DFT results

According to r2SCAN meta-GGA, orthorhombic BaAg2In3 in Cmcm, orthorhombic has an E_form of -0.35 eV/atom. According to HSE06 + SOC, monoclinic Ag2HgGeSeS3 in Cm, monoclinic has an intrinsic carrier density at 600 K of 1.2e+15 cm^-3 and an intrinsic carrier density at 900 K of 7.7e+16 cm^-3. According to r²SCANh, monoclinic Ga4SnSe7 in Pc, monoclinic has a theoretical minimum direct band gap of 2.75 eV. Experimentally, it has a band gap of 2.55 eV. According to a dielectric-dependent hybrid + SOC, a La0.5Bi0.5Al0.25Sc0.75O3/PbTiO3 heterostructure, pseudomorphic on PbTiO3(001) has a band offset VBM(first layer) − VBM(second layer) of -0.147 eV, a theoretical band gap Eg of the first layer of 3.676 eV and a theoretical band gap Eg of the second layer of 2.467 eV. According to r²SCAN+rVV10, C2/m In2Si2O7(110) on I4/mmm CaO2(001) has a separation work of 0.96 J m-2, a minimum atom–atom distance between film and substrate of 2.11 Å and an interface dipole barrier of 0.88 eV. According to HSE12, β-BaZrP2O8 has a theoretical direct gap Eg,dir of 6.407 eV. According to AFQMC on cohesion (with the RPA's size correction), tetragonal Ag2GaBSe4 in I-4, tetragonal has an AFQMC cohesive energy of 3.49 eV/atom and a ratio of the correlation contribution to the total cohesive energy of 46 %. According to r²SCAN+U, monoclinic CsNa2MoF6 in P2_1/c, monoclinic has an effective mass of electrons along the crystallographic b axis of 0.55 m₀, an electron effective mass at 7° from c* of 0.57 m₀ and an electron m* at 7° relative to the a axis of 0.61 m₀. According to r2SCAN meta-GGA, orthorhombic BaCa4Zn2 in Cmmm, orthorhombic has a Vzz at the Ba nucleus of 8.62 ×10²¹ V/m², a ηQ(Ba) of 0.00, a Ba quadrupolar coupling constant CQ (absolute value) of 49.2 MHz, a highest ν_NQR(Ba) of 24.6 MHz, a Vzz at the Zn nucleus of -1.11 ×10²¹ V/m² and a ηQ(Zn) of 0.07. According to r2SCAN meta-GGA, monoclinic Pd5Te2 in C2/m, monoclinic has a Pd 4d PDOS at EF (states/eV/Pd atom) of 0.39, a Te 5s PDOS at EF (states/eV/Te atom) of 0.12 and a Te 5p PDOS at EF (states/eV/Te atom) of 0.54. According to r2SCAN meta-GGA, rhombohedral Na4InO2F3 in R-3m, rhombohedral has a magnetic moment per atom of 0.00 μB/atom. At the PET-OMat-S (machine-learned potential) level, rhombohedral InGeTe2 in R-3m, rhombohedral (-1% axial strain in the [1-100] direction) (remark: without LO-TO splitting) shows a top zone-centre optical mode of 154 1/cm. At the r2SCAN meta-GGA level, tetragonal Nb2Rh2GaSb in I-42d, tetragonal shows a 11 component of the elastic stiffness tensor in Voigt notation of 256 GPa, a 12 component of the elastic stiffness tensor in Voigt notation of 135 GPa, a 13 component of the elastic stiffness tensor in Voigt notation of 134 GPa, a 33 component of the elastic stiffness tensor in Voigt notation of 252 GPa, a 44 component of the elastic stiffness tensor in Voigt notation of 80.1 GPa and a 66 component of the elastic stiffness tensor in Voigt notation of 81.4 GPa. At the r²SCAN+rVV10 with HSE06 band edges level, H at an interstitial site (H_i) in tetragonal MgHgZn2Se4 in I-42m, tetragonal (at the defect's most favorable μ limit) shows a defect formation energy E^f for a mid-gap Fermi level of 1.45 eV. At the r2SCAN meta-GGA level, Bi2CuPdO6 in P21/c shows a V/N of 12.7 Å3/atom. According to r2SCAN meta-GGA, orthorhombic Ba2Rh2Zn in Immm, orthorhombic has an interband part of Im ε(ω) at a photon energy of 3 eV of 16 and an interband part of Im ε(ω) at a photon energy of 5 eV of 4.5.